Crystal, Symmetry, Case, Functional, Remark, Result, experiment
Ta2NbOs2, I4/mmm, (107) surface, r²SCAN, -, WF 4.29 eV, -
Ba3SnO4, Pmn21, mobile electrons, r2SCAN+SOC, -, peak thermoelectric power factor per relaxation time at room temperature for a thermopower magnitude of 100 μV/K or more 11 ×10¹⁰ W/(m K² s), -
MnTa3(PO4)6, P1, -, r2SCAN+U, -, effective DOS Nv (T = 300 K) 5e+20 cm⁻³; energy separation to the next valence band of the same spin 1.03 eV; E_VBM − E_VBM(opposite spin) 1.08 eV, -
ScRh2Bi, Fm-3m, -, r²SCAN, -, mean atoms-in-molecules (AIM) charge on Sc 1.58 e; mean atoms-in-molecules (AIM) charge on Rh -0.86 e; mean atoms-in-molecules (AIM) charge on Bi 0.15 e, -
Ta(110) bonded to Mo2N(001), -, -, r2SCAN+rVV10, this method failed its lab check, reversible work per unit area to separate the interface into two free surfaces 4.71 J/m^2; work of adhesion Wad (at most 2γ_metal) 4.71 J/m^2; contact angle θ 50 degrees, -
B2 ScIr, -, -, HSE06+SOC, -, thermoelectric power of the undoped crystal at room temperature 15 μV/K; thermoelectric power of the undoped crystal at 600 K 27 μV/K; thermoelectric power of the undoped crystal at 900 K 24 μV/K, -
FeIn2TeSe3, P1, T = 600 K, r2SCAN+rVV10, -, cutoff frequency for 50% of the phonon heat transport in 100 nm grains 33 1/cm; cutoff frequency for 90% of the phonon heat transport in 100 nm grains 62 1/cm, -
Co3Ni, R-3m, -3% (0001) biaxial strain, GGA-PBEsol, -, strain component in the direction normal to (0001) 1.682 %, -
CaV2TeO8, C2/m, -, HSE, -, calculated VBM–CBM gap 2.64 eV, -
NbTi4N5, I4/mmm, -, rev-vdW-DF2, -, mean density of states in a window of roughly ±0.2 eV centred on EF 0.420 states/eV per atom, -
Y6FeBi2, P-62m, -, r2SCAN+rVV10, -, μ0M 0.021 T; spin polarization at the Fermi level -3 %, -
Hf3NiPd2Ga3, P-6, -, r²SCAN, -, formation enthalpy -0.72 eV atom⁻¹, -
B20 RuGe, P213, -, HSE, -, calculated VBM–CBM gap 0.65 eV, "band gap = 0.15 eV (B20 cubic, ceramic, electrical resistivity)"
CeZn2Ga2, I4/mmm, -, r²SCAN, -, mean Bader basin volume V_Bader of Ce 22.1 Å³; mean Bader basin volume V_Bader of Zn 17.3 Å³; mean Bader basin volume V_Bader of Ga 19.2 Å³, -
Hf2Ni3Si5, Ibam, -, r²SCAN, -, magnetic moment per atom 0.00 μ_B/atom, -
FrCuCl4, C2/c, -, r2SCAN+SOC, -, VB spin splitting 0.00 meV; spin-splitting coefficient αVB 0.00 eV Å; conduction-band spin splitting 0.00 meV; k-linear conduction-band spin-splitting coefficient 0.00 eV Å, -